DFT results

compound	space group	case	theory	remark	result	experimental value
α-Fe2O3	R-3c	(10-14) surface	r2SCAN+U	-	specific surface energy 1.53 J/m²	Fe2O3 (R-3c): mean surface energy 1.35 J/m² (300 K)
Ce2(CN2)NCl	Cmmm	-	r2SCAN	-	V/N 17.5 Å³ per atom	volume 17.88 Å³/atom (293 K, diffraction)
yttrium cobalt phosphide (Y<sub>2</sub>CoP)	No. 11	-	r2SCAN	-	N_4d(E<sub>F</sub>) of Y in states/(eV·Y atom) 0.42; N_3d(E<sub>F</sub>) of Co in states/(eV·Co atom) 0.26; N_3p(E<sub>F</sub>) of P in states/(eV·P atom) 0.064	-
ScTiCo	P4/nmm	-	r2SCAN	-	unsigned quadrupole coupling constant (QCC) of Ti 9.63 MHz; highest zero-field quadrupole resonance frequency of the Ti nuclei 2.06 MHz; EFG tensor eigenvalue V<sub>zz</sub> for Co -0.06 ×10²¹ V/m²; asymmetry parameter of the electric field gradient at Co 0.00; unsigned quadrupole coupling constant (QCC) of Co 0.607 MHz; highest zero-field quadrupole resonance frequency of the Co nuclei 0.130 MHz	-
strontium nickel oxide (Sr<sub>4</sub>NiO<sub>6</sub>)	No. 167	(11-20) surface plane, 2 Sr termination above 2 O, from the bulk band edges	r2SCAN+U	-	surface electron affinity χ 2.04 eV	-
tin niobium selenide (SnNb<sub>2</sub>Se<sub>4</sub>)	No. 164	-	r2SCAN+rVV10	-	formation enthalpy -0.82 eV per atom	-
TbTi2N	Cmmm	-	r2SCAN	-	ρ 6.72 g/cm3; energy relative to the most stable decomposition products 167 meV atom⁻¹; density of states at the Fermi energy 0.82 per eV per atom	-
copper iron aluminum oxide (CuFeAlO<sub>4</sub>)	No. 20	-	r2SCAN+U	-	hull distance 98 meV atom⁻¹; ρ 4.96 g/cm3	-
spinel Cr<sub>2</sub>ZnSe<sub>4</sub>	-	-	r2SCAN	-	first-order pressure coefficient of the electronic gap -32.3 meV/GPa; computed V(dE_g/dV) 2.54 eV; computed slope of the minimum direct gap vs. ln(V/V<sub>0</sub>) 3.00 eV; logarithmic derivative of the magnetic moment with respect to volume 0.45; hydrostatic bulk modulus 78.5 GPa	bulk modulus 74.2 GPa (powder, 300 K, synchrotron XRD in diamond anvil cell)
SnGeSiO<sub>6</sub>	No. 149	-	r2SCAN	-	EFG tensor eigenvalue V<sub>zz</sub> for Si 0.42 ×10²¹ V/m²; asymmetry parameter of the electric field gradient at Si 0.00; EFG tensor eigenvalue V<sub>zz</sub> for O -11.2 ×10²¹ V/m²; asymmetry parameter of the electric field gradient at O 0.36; unsigned quadrupole coupling constant (QCC) of O 6.90 MHz; highest zero-field quadrupole resonance frequency of the O nuclei 2.02 MHz	-
Cd3PCl3	P-3m1	-	r2SCAN+rVV10	without LO-TO splitting	top zone-centre optical mode 389 cm⁻¹	-
Cu3Au-type Cu<sub>3</sub>Pt	-	under biaxial strain of -1.2% in the (001) plane	HSE06	-	density of states within about 0.2 eV of the Fermi energy 0.278 states/eV per atom; strain energy 1.936 meV atom⁻¹; mean in-plane normal stress in the tension-positive convention -1.938 GPa	-